First-principles data

DFT-PBEsol predicts that Cu substituting for Ge in Cr3Ge [Pm-3n] (1 in 8) has a substitution energy of 1.32 eV.
DFT (r2SCAN) gives W6Cu7 [R-3m] (+1% uniaxial strain along [1-100]) a lattice constant a of 4.827 Å, a lattice constant c of 25.83 Å, a density of 14.92 g/cm³, a mean distance to the nearest neighbour of 2.480 Å, a shortest distance from W to its first shell of neighbours of 2.428 Å and a longest distance from W to its first shell of neighbours of 3.055 Å.
r²SCAN+rVV10 predicts that PbSe [P6_3mc] has an energy above hull of 56 meV/atom, a cohesive energy of 3.52 eV/atom, a density of 8.03 g/cm³ and a formation energy with spin-orbit coupling of -0.514 eV/atom. Experimentally, PbSe (Fm-3m) has a cohesive energy of 523 kJ/mol (heats of formation) and a density of 8.15 g/cm³ (300 K). Experimentally, PbSe (clausthalite, Fm-3m) has a formation enthalpy of -0.5182 eV/atom (298.15 K).
r²SCAN+rVV10 predicts that Fm-3m Al(110) on I41/a AgTcO4(112) (remark: this method failed a lab check: work of separation) has a work of separation of 3.68 J/m².
r²SCAN+rVV10 predicts that the (010) facet of yellow TlI (terminated by Tl over I) has a surface energy of 0.20 J/m2.
r²SCANh predicts that Ca5(PO4)3F [P63/m] has a formation energy of -3.28 eV/atom. Measurements on it find a formation enthalpy of -13744 kJ/mol for Ca10(PO4)6F2 (apatite, 298.15 K).
r²SCAN+rVV10 predicts that La3InTe6 [Pnnm] has a bulk modulus of 51 GPa.
r²SCAN+rVV10 with HSE06 band edges gives a vacancy on the H sublattice in CsRbPtH2 [R3m] (at (0, 0, 0.83), Wyckoff 3a) a zero phonon line (electron capture at charge +1) of 2.00 eV, a relaxation energy (electron capture at charge +1) of 1.03 eV, a mean phonon energy (electron capture at charge +1) of 62 meV, a classical barrier to nonradiative capture (electron capture at charge +1) of 0.23 eV, an emission peak if radiative (electron capture at charge +1) of 0.97 eV and an emission width at 300 K (electron capture at charge +1) of 0.65 eV.
DFT (r2SCAN) predicts that Y2SiO4S [Pbcm] (at 600 K) has a frequency below which heat is carried (50%) of 76 cm-1 and a frequency below which heat is carried (90%) of 301 cm-1.
hybrid DFT (HSE06) gives Rb2ZrClI3Br2 [Cm] a calculated smallest direct gap of 2.992 eV.
r²SCAN+rVV10 gives MnPdTe4 [C2/m] an exfoliation energy of 29.5 meV/Å².
r²SCAN+rVV10 gives a film of ZnAl2Se4(100) on Sb2S3(100) a work of separation of 0.36 J/m², a shortest distance across of 2.25 Å and an interface dipole of 0.85 eV.
r²SCAN+SOC predicts that holes in the valence band of hexagonal ZnS has a Seebeck coefficient at 900 K (doping 1e+20 per cm³) of 336 μV/K and a Seebeck coefficient at 900 K (doping 1e+21 per cm³) of 157 μV/K.
DFT (r2SCAN) gives Chevrel-phase TbMo6S8 a shear modulus of 48.1 GPa, a Young's modulus of 124 GPa, a Poisson ratio of 0.29, a density of 6.03 g/cm³, a hydrostatic bulk modulus of 91.2 GPa and a universal anisotropy index of 1.1.
r²SCAN+rVV10 gives Lu2NBr3 [C2/m] an electron mass (along b) of 0.68 m_e, an electron mass (at 17° from a) of 1.4 m_e and an electron mass (at 17° from the normal to the ab plane) of 4.4 m_e.
DFT (r2SCAN) gives Y2PtAg [Pmc2_1] a shear modulus of 28.4 GPa, a Young's modulus of 77.2 GPa, a Poisson ratio of 0.36, a density of 8.60 g/cm³, a hydrostatic bulk modulus of 89.0 GPa and a universal anisotropy index of 0.17.
r²SCAN+U gives SrMo3(BO3)4 [P1] a mean on site force constant (Sr) of 121 N/m, a mean on site force constant (Mo) of 399 N/m, a mean on site force constant (B) of 602 N/m and a mean on site force constant (O) of 336 N/m.
DFT (r2SCAN) predicts that Zr7Co2Se2 [Imm2] has a largest spin moment within a sphere of 0.40 μB.
DFT (r2SCAN) gives La2Zr2O7 [Fd-3m] a nearest neighbours (Zr–O) of 2.11 Å and a nearest neighbours (La–O) of 2.34 Å.
hybrid DFT (HSE06) predicts that Tl6Ge2O7 [P-3] has a calculated least direct gap of 2.31 eV, a calculated band gap with spin-orbit coupling of 2.16 eV and a calculated least direct gap with spin-orbit coupling of 2.22 eV.
DFT (r2SCAN) predicts that Zr2CoAl3 [P6_3/mmc] (remark: metallic, and in good metals electrons carry most of the heat) has a bulk over shear modulus of 1.37, a longitudinal sound speed of 6.86 km/s, a transverse sound speed of 4.17 km/s, a mean sound speed of 4.61 km/s, a Debye temperature of 538 K and a minimum lattice thermal conductivity of 1.3 W/(m K).
DFT (r2SCAN) gives Ir3PtGe4 [Pm] a states at the Fermi level of 0.32 per eV per atom.
r²SCAN+U gives Sr2La2CoFeO8 [Pm] a gap slope with pressure of 9.7 meV/GPa, a calculated gap slope with log volume of -1.37 eV, a calculated least direct gap slope with log volume of -1.35 eV, a log moment slope with log volume of 0.09 and a hydrostatic bulk modulus of 141 GPa.
optB88-vdW gives C6H8N10O10 [P-1] ((001) plane strained biaxially by +1%, remaining dimensions unchanged) a calculated smallest direct gap of 2.587 eV.
DFT (r2SCAN) predicts that CaNbF6 [C2/m] has a vibrational free energy (50 K) of 44 meV/atom, a vibrational free energy (100 K) of 40 meV/atom, a vibrational free energy (200 K) of 23 meV/atom, a vibrational free energy (600 K) of -126 meV/atom and a vibrational free energy (1000 K) of -345 meV/atom.
r²SCAN+rVV10 gives RuBi4 [P4/nbm] a shear modulus of 25.9 GPa, a Young's modulus of 69.1 GPa, a Poisson ratio of 0.33, a density of 11.7 g/cm³, a hydrostatic bulk modulus of 66.8 GPa and a universal anisotropy index of 2.3.
DFT (r2SCAN) predicts that Pd5Pt4Si4 [I4/m] has a permittivity at 633 nm (ε1) of -3.0 and a permittivity at 633 nm (ε2) of 19.
DFT (r2SCAN) gives Rh2CuSn [P4/mmm] a permittivity at 633 nm (ε1) of 1.0 and a permittivity at 633 nm (ε2) of 20.
DFT (r2SCAN) predicts that AlGaN2(10-10) with a V3Rh overlayer has an interface energy of 2.02 J/m².
DFT (r2SCAN) predicts that Sc2As [P4/nmm] has a volume of 19.8 Å³/atom.
LC-ωPBE gives SiO2 [I41/amd] (on the lattice of GeO2) a calculated smallest direct gap of 11.93 eV. In experiments on unstrained SiO2 (P42/mnm), the optical gap is 8.75 eV (single crystal, 290 K, optical absorption threshold).
B3PW91 gives Cs4CuAgAs2 [C2/m] a calculated smallest direct gap of 2.106 eV.